Calculations on TlCrSnBr6 (P312, No. 149) with HSE06 yield a magnitude of the largest Cr magnetic moment within atomic spheres of 2.92 Bohr magnetons.

Calculations on ScZrSb (I4/mmm, No. 139) with r2SCAN yield a resistivity × MFP, worst axis of 27.5 ×10⁻¹⁶ Ω m².

With r2SCAN, we obtain for cubic barium zirconium oxide(100) a specific surface energy of 1.2 J/m^2.

With r2SCAN+rVV10 shifted to the HSE06 gap, we obtain for BaGeSe3 (Cmce, No. 64) a long-wavelength index of refraction of 2.71, an electronic part of the relative permittivity (εel) of 7.33, a n at 589 nm of 3.25, a birefringence in the long-wavelength limit of 0.811, a birefringence value (Δn) at λ = 589 nm of 1.726 and an optical absorption edge at 1 μm⁻¹ (direct transitions only) of 1.87 eV.

Calculations on magnesium replacing nickel (Mg_Ni) in strontium nickelate (Pm-3m, No. 221) (1 out of 8) with HSE06 (remark: doubtful) yield an energy of substitution of -1.6 eV.

Calculations on V4O3F9 (P1, No. 1) with r2SCAN+U yield a band gap pressure coefficient of -41.5 meV/GPa, a calculated band gap volume deformation potential of 0.92 eV, a calculated direct-gap volume deformation potential aV of 1.46 eV, a logarithmic volume derivative of the magnetic moment of 0.03 and a modulus of hydrostatic compression of 22.1 GPa.

With HSE06, we obtain for Cl on O's site in Ca2Ge7O16 (P-4b2) (site 8i at 0.07 0.86 0.34) a (1+/1-) level relative to the valence band maximum of 4.25 eV and a (1+/1-) level's depth below the conduction band minimum of 0.85 eV.

In experiments on UB2 (P6/mmm), the shear modulus is 145.5 GPa (polycrystal, resonant ultrasound), the Young's modulus is 316.3 GPa (polycrystal, resonant ultrasound), the density is 12.7 g/cm³ (hexagonal) and the bulk modulus is 216 GPa. Calculations on AlB2-type uranium diboride with r2SCAN yield a rigidity modulus of 214 GPa, a tensile modulus of 476 GPa, a Poisson ratio (ν) of 0.11, a density of 12.9 g/cc, a modulus of hydrostatic compression of 204 GPa and a universal anisotropy factor AU of 0.12.

Calculations on YMg2Cu4 (I4/mmm, No. 139) with r2SCAN yield a formation energy per atom of -0.1 eV per atom.

Calculations on MgVRhIr (P4mm, No. 99) with r2SCAN yield a density of states at the Fermi energy of 0.60 per eV per atom.

Calculations on Sc6Ir2B (P4/mmm, No. 123) with r2SCAN (remark: the magnetic order is undecided) yield a maximum local magnetic moment of 0.74 Bohr magnetons, a magnetization of 0.12 T, a modulus of the electron spin polarization P(EF) of 39 % and an energy advantage of parallel spin alignment over the best alternative arrangement of 0.0 meV per magnetic atom.

Calculations on indium oxide bromide (Pmmn, No. 59) with r2SCAN+rVV10 yield a principal component of the electric field gradient at the indium site of -6.27 ×10²¹ V/m², an asymmetry parameter of the electric field gradient at In of 0.72, a magnitude of CQ(In) of 117 MHz, a highest In NQR frequency of 18.7 MHz, a principal component of the electric field gradient at the oxygen site of 3.07 ×10²¹ V/m² and an asymmetry parameter of the electric field gradient at O of 0.41.

With r2SCAN, we obtain for Sr3Ge4Se (I4/mcm, No. 140) a net spin moment of 0.0 μ_B/atom.

Calculations on Sr3Pb3N2Bi2 (P-3m1, No. 164) (periodic 2/2 multilayer) with PBEsol yield a calculated band gap of 0.0 eV.

With r2SCAN, we obtain for BaSr3Cl4F4 (I4mm, No. 107) a lowest optical phonon frequency at Γ (imaginary shown as negative) of 69.40 cm-1, a relative permittivity εr (electronic contribution, averaged over directions) of 2.587, a n∞ (orientational average) of 1.608 and a birefringence Δn (ne − no) of -0.032.

With HSE06, we obtain for Al2ZrO5 (Cmcm, No. 63) a formation energy per atom of -3.2 eV per atom.

With r2SCAN, we obtain for Lu3Mg2VS8 (R-3m, No. 166) an energy separation to the next valence band of the same spin of 0.05 eV.

With r2SCAN, we obtain for BaSbF7 (P-1, No. 2) a CBM effective mass of 0.92 m₀.

Calculations on BiPdSe (P3m1, No. 156) with r2SCAN yield a bismuth 6s occupation number per atom of 1.9, a barycentre of the filled part of the Bi 6s band referenced to the Fermi energy of -10.73 eV, a bismuth 6p occupation number per atom of 2.8, a barycentre of the filled part of the Bi 6p band referenced to the Fermi energy of -2.82 eV, a palladium 4d occupation number per atom of 9.2 and a barycentre of the filled part of the Pd 4d band referenced to the Fermi energy of -3.00 eV.

Calculations on C14H12BrNO (P-1) with r2SCAN+rVV10 yield a ratio of bulk to shear moduli (K/G) of 2.42, a longitudinal sound velocity vL of 3.42 km/s, a transverse elastic wave velocity vt of 1.76 km/s, an average elastic wave velocity vm of 1.97 km/s, a Debye temperature of 276 K and a minimum lattice contribution to the thermal conductivity of 0.85 W/m·K.

Calculations on Ca6Au5P (Immm, No. 71) with r2SCAN yield a Drude plasma energy ħΩ_p of 3.68 eV, an rms band velocity at the Fermi level of 5.43 ×10⁵ m/s, a ρ0λ product of 21.5 ×10⁻¹⁶ Ω m², a smallest principal plasma frequency of 2.74 eV, a largest principal plasma frequency of 4.34 eV and a resistivity × MFP along the best axis of 16.8 ×10⁻¹⁶ Ω m².

Calculations on RhSbTe (P2_13, No. 198) with r2SCAN yield a square root of the per-axis mean-square displacement (MSD) of Rh at 0 K of 0.032 angstrom, a square root of the per-axis mean-square displacement (MSD) of Sb at 0 K of 0.033 angstrom and a square root of the per-axis mean-square displacement (MSD) of Te at 0 K of 0.032 angstrom.

Calculations on CdAlSbSe (R3m) (at 600 K) with r2SCAN+rVV10 yield a lattice thermal conductivity along the a axis within a single 100 nm grain of 2.6 W/m·K, a κL along b in a single 100 nm grain of 2.6 W/m·K and a lattice thermal conductivity along the c axis within a single 100 nm grain of 1.9 W/m·K.

With r2SCAN with spin–orbit coupling, we obtain for LTON (I2_12_12_1, No. 24) an intrinsic a-axis thermopower at 900 K of -271 uV/K, an intrinsic Seebeck coefficient along the b axis at 900 K of 125 uV/K and a thermoelectric power of the undoped crystal parallel to the c axis at 900 K of -1128 uV/K.

Calculations on Ba2La2Cu2Ti2O11 (P4/mmm) with r2SCAN yield a net spin moment of 0.0 μ_B/atom.

With optB88-vdW, we obtain for TaNb2WTe8 (Imm2) an average DOS within approximately ±0.4 eV of the Fermi level of 0.674 states/eV per atom.

With r2SCAN+rVV10, we obtain for a Nb(100) [Im-3m]/HfGeO4(001) [I4_1/a] stack a minimum interfacial distance of 2.21 angstrom and an interface dipole Δ of -0.404 eV.

Calculations on SrAu2In6 (P4/mmm, No. 123) with r2SCAN (remark: elastically unstable) yield a density of 8.52 g/cc.

With r2SCAN+rVV10, we obtain for PtSnSe4 (P2/m, No. 10) an average on-site force constant of Pt of 287 N/m, an average on-site force constant of Sn of 161 N/m and an average on-site force constant of Se of 132 N/m.

With r2SCAN, we obtain for SrIr2Zn3 (Cmcm, No. 63) a reflectance at a wavelength of 450 nm of 45 %, a reflectance at a wavelength of 550 nm of 52 %, a reflectance at a wavelength of 633 nm of 51 % and a reflectance at a wavelength of 650 nm of 52 %.

With PBEsol, we obtain for Cu4Zn2SiGeSe8 (Amm2) a 589 nm reflectivity of 29.28 %, a n at 589 nm of 3.154, an imaginary part of the refractive index at 589 nm of 0.765, a n at 193 nm of 2.073 and an imaginary part of the refractive index at 193 nm of 2.249.

With r2SCAN, we obtain for Ti4Fe3Co (Pmmm, No. 47) a real part of the dielectric function at 633 nm of 8.7 and an ε″(633 nm) of 28.